Simulation summary

We ran r²SCAN on NaLiY2O4 (space group C2) and found that its ε<sub>inf</sub> is 3.50, its frequency of the lowest Γ-point optical mode is 88 cm^-1, its ω<sub>max</sub>(Γ) with LO–TO splitting is 640 cm^-1 and its average polar-mode frequency ⟨ω⟩ is 136 cm^-1.
We ran HSE on the europium fluoride EuF<sub>2</sub> (space group #129) and found that its E<sub>g</sub>^HSE06 is 2.70 eV.
We ran GGA-PBEsol on the ruthenium aluminum silicide Ru<sub>2</sub>AlSi (space group #123) (1:1 superlattice) and found that its ρ is 8.438 g/cc, its average distance from each atom to its closest neighbor is 2.522 angstrom, its unit-cell parameter a is 2.929 angstrom, its c is 5.900 angstrom, its average bond length from Al to its 8 closest atoms is 2.587 angstrom and its average bond length from Si to its 8 closest atoms is 2.500 angstrom.
We ran r²SCAN on La<sub>2</sub>CoSn<sub>4</sub> intermetallic (space group #38) and found that its formation energy per atom is -0.6 eV per atom.
We ran optB86b-vdW on Hg<sub>3</sub>(BF<sub>4</sub>)F (space group #1) and found that its V/N is 20 Å3/atom.
When TeO<sub>2</sub> (space group #43) is calculated with G0W0@r²SCAN (with r²SCAN's spin-orbit coupling added), the smallest direct bandgap in single-shot GW (G₀W₀) with spin–orbit effects is 5.45 eV and the computed G₀W₀+SOC gap difference E<sub>g</sub>(direct) − E<sub>g</sub>(fundamental) is 0.60 eV.
When the scandium copper sulfide ScCuS<sub>2</sub> (space group #156) is calculated with PBE0, the computed E<sub>g</sub> is 2.5 eV. As measured, ScCuS2 (P3m1) has a band gap of 2.05 eV (powder, diffuse reflection spectroscopy).
We ran r²SCAN on Be<sub>2</sub>SeI<sub>2</sub> (space group #119) and found that its ρ is 4.41 g/cc, its E<sub>compound</sub> − E<sub>competing</sub> phases is 43 meV atom⁻¹ and its energy of cohesion is 3.26 eV per atom.
When ordered GaAs<sub>0.75</sub>Sb<sub>0.25</sub> (space group #156) (with the lattice vectors of Al<sub>4</sub>As<sub>3</sub>Sb) is calculated with GGA-PBEsol, the average distance from each atom to its closest neighbor is 2.487 angstrom and the average distance from the Ga site to its 4 nearest neighbors is 2.514 angstrom.
When the gold sulfide Au<sub>2</sub>S (space group #224) (under an applied pressure of 1 GPa) is calculated with PBE+D4, the effective mass of electrons is 0.19 m_e.
When a two-dimensional structure of ordered GaTe<sub>0.5</sub>S<sub>0.5</sub> (space group #160) (layer number N = 1) is calculated with r²SCAN+D3(BJ), the cleaving energy is 0.3 J m⁻².
When the cesium silver fluoride CsAgF<sub>6</sub> (space group #166) is calculated with r²SCAN+rVV10, the V/N is 17 Å3/atom.
We ran r²SCAN+rVV10 on the vanadium sulfide VS (space group #63) and found that its formation energy per atom is -1.3 eV per atom. Measurements on VS (phase not stated) find a formation enthalpy of -45 kcal/mol, or -0.976 eV/atom (298 K).
When the (107) facet of lanthanum copper germanide La<sub>3</sub>Cu<sub>4</sub>Ge<sub>4</sub> (space group #71) is calculated with the study of a molecule's splitting in DFT (r²SCAN, on a path from the gas that only a learned potential relaxed) (remark: on (107)), the ΔE‡_diss from H<sub>2</sub>(g) (r²SCAN) is 0.00 eV.
When hexagonal close-packed Ag ((0001) plane strained biaxially by +0.5%) is calculated with GGA-PBE, the V/N is 18 Å3/atom. In the lab, unstrained Ag (P63/mmc) shows a volume of 17.81 Å³/atom (diffraction).
We ran r²SCAN on BaFeON (space group Cmce) and found that its ρ is 5.69 g/cc, its E<sub>compound</sub> − E<sub>competing</sub> phases is 54 meV atom⁻¹ and its energy of cohesion is 4.98 eV per atom.